Calculated properties

We ran GFN1-xTB (tight binding) on tetragonal B$_2$NAs (P$\bar{4}$m2, no. 115) (pressure: 5 GPa) and found that its computed min. direct gap is 2.300 eV.
We ran HSE on HfSnO4 (Cmmm) (at 5 GPa) and found that its computed min. direct gap is 4.349 eV.
When orthorhombic Tl$_3$IBr$_2$ (Immm, no. 71) is calculated with HSE, the computed min. direct gap is 2.725 eV.
We ran r²SCAN on rhombohedral HgBe$_4$S$_2$Te$_3$ (R3m, no. 160) and found that its computed min. direct gap is 0.205 eV.
We ran r2SCAN+D3(BJ) on monoclinic GaAl$_4$BAs$_6$ (Cm, no. 8) and found that its computed min. direct gap is 0.951 eV.
When orthorhombic KAg$_3$ZrSe$_2$S$_2$ (Cmm2, no. 35) ((001) plane strained biaxially by +1%) is calculated with HSE, the computed min. direct gap is 2.936 eV, the hole effective mass m$_h$* harmonically averaged over directions is 0.801 m0, the strain energy is 0.904 meV atom⁻¹ and the direction-averaged in-plane stress σ$_{ip}$ (positive for tension) is 0.539 GPa.
When monoclinic LaSc$_3$As$_4$Se$_4$ (Pm, no. 6) ((010) plane strained biaxially by +1.5%) is calculated with M06, the computed min. direct gap is 1.756 eV.
We ran PBEsol+SOC on cubic Sr$_2$InTaO$_6$ (Fm$\bar{3}$m, no. 225) (keeping the Sr$_2$FeTaO$_6$ lattice) and found that its computed min. direct gap is 4.462 eV. Experiment gives unstrained Sr2InTaO6 (P21/c) a band gap of 3.84 eV (powder, diffuse reflectance).
When rhombohedral titanium dibromide (R3m, no. 160) is calculated with r2SCAN+rVV10, the computed min. direct gap is 1.038 eV.
We ran r2SCAN+D3(BJ) on monoclinic Li$_2$TeIBr$_5$ (Cm, no. 8) (uniaxially strained by +2% along [100]) and found that its computed min. direct gap is 2.201 eV.
We ran GW (G0W0 from r2SCAN) on tetragonal zinc germanium arsenide (I$\bar{4}$2d, no. 122) (keeping the ZnGeP$_2$ lattice) and found that its computed min. direct gap is 1.389 eV. As measured, unstrained ZnGeAs2 (I-42d) has a band gap of 1.16 eV (thermal gap, extrapolated to 0 K, conductivity).
When ZnGeO3 (Pnma) is calculated with N12-SX, the computed min. direct gap is 4.099 eV and the median ħω of optical transitions is 12.02 eV.
When monoclinic ScGe$_2$SbSe$_5$ (Cm, no. 8) is calculated with HLE17, the computed min. direct gap is 1.076 eV.
When HfSe2 (R-3m) (-1.5% biaxial strain in the (0001) plane) is calculated with HSE06+D3, the computed min. direct gap is 2.154 eV, the strain energy is 5.461 meV atom⁻¹ and the direction-averaged in-plane stress σ$_{ip}$ (positive for tension) is -2.203 GPa. Measurements on unstrained HfSe2 (1T, P-3m1) find a smallest direct gap of 2.02 eV (reflectivity).
When orthorhombic Mg$_2$PbSe$_2$Te (Cmc2$_1$, no. 36) is calculated with HSE, the computed min. direct gap is 2.470 eV and the hole effective mass m$_h$* harmonically averaged over directions is 0.897 m0.
We ran HSE on RbAcSe2 (P63/mmc) (on the lattice of RbAcTe2) and found that its computed min. direct gap is 3.029 eV.
When the (11-20) surface of Cd5S2Se3 (R3m) (8.5 Å film) is calculated with HISS, the computed min. direct gap is 2.734 eV.
When orthorhombic CaInI$_3$ (Cmcm, no. 63) is calculated with HSE, the computed min. direct gap is 3.798 eV.
When rhombohedral caesium hexafluorobromate (R$\bar{3}$m, no. 166) is calculated with HSE, the computed min. direct gap is 5.418 eV.
When orthorhombic KBa$_2$BiO$_5$ (Immm, no. 71) ((010) plane strained biaxially by -3%) is calculated with HSE, the computed min. direct gap is 3.199 eV.
When Cu2ZnGeS2Te2 (C2) is calculated with HSE12, the computed min. direct gap is 1.346 eV.
We ran N12-SX on tetragonal tetraiodosilane (I$\bar{4}$2m, no. 121) and found that its computed min. direct gap is 3.719 eV.
When orthorhombic Ba$_2$WO$_5$ (Pnma, no. 62) (+2.25% [001]/[100] shear strain) is calculated with LDA, the computed min. direct gap is 2.825 eV. As measured, unstrained Ba2WO5 (Pnma) has a band gap of 3.9 eV (powder, UV-vis diffuse reflectance).
We ran GGA-PBEsol on tetragonal CsK$_2$AsO$_4$ (I$\bar{4}$2m, no. 121) and found that its computed min. direct gap is 3.562 eV.
When orthorhombic silicon carbide (Imm2, no. 44) (pressure: 8 GPa) is calculated with vdW-DF-cx, the computed min. direct gap is 1.608 eV. Experimentally, SiC (cubic, F-43m) at ambient pressure has a smallest direct gap of 6.0 eV (300 K).
When monoclinic MgCd$_2$Te$_3$ (Cc, no. 9) (+1% [010] uniaxial strain, lateral dimensions fixed) is calculated with MN12-SX, the computed min. direct gap is 2.027 eV.
We ran HSE on a (110) film of Al2Se3 (about 7 Å thick, with Te for the outermost Se) and found that its computed min. direct gap is 2.632 eV.
We ran HISS on K3Ta2BiO9 (P-3m1) (+1.5% biaxial strain in the (0001) plane) and found that its computed min. direct gap is 4.319 eV, its strain energy is 6.541 meV atom⁻¹ and its direction-averaged in-plane stress σ$_{ip}$ (positive for tension) is 5.341 GPa.
When tetragonal MgBeGe$_2$P$_4$ (I$\bar{4}$, no. 82) ((001) plane strained biaxially by -1.2%) is calculated with r2SCANh, the computed min. direct gap is 2.104 eV, the strain energy is 2.350 meV atom⁻¹ and the direction-averaged in-plane stress σ$_{ip}$ (positive for tension) is -1.623 GPa.
We ran HSE on rhombohedral CsRb$_2$BiF$_6$ (R3, no. 146) ((0001) plane strained biaxially by -0.5%) and found that its computed min. direct gap is 6.246 eV, its strain energy is 0.168 meV atom⁻¹ and its direction-averaged in-plane stress σ$_{ip}$ (positive for tension) is -0.221 GPa.
We ran HISS on rhombohedral GaAl$_6$N$_3$P$_4$ (R3m, no. 160) and found that its computed min. direct gap is 0.653 eV.
When monoclinic HfSn$_3$O$_8$ (P2, no. 3) is calculated with GGA-PBEsol, the computed min. direct gap is 2.309 eV.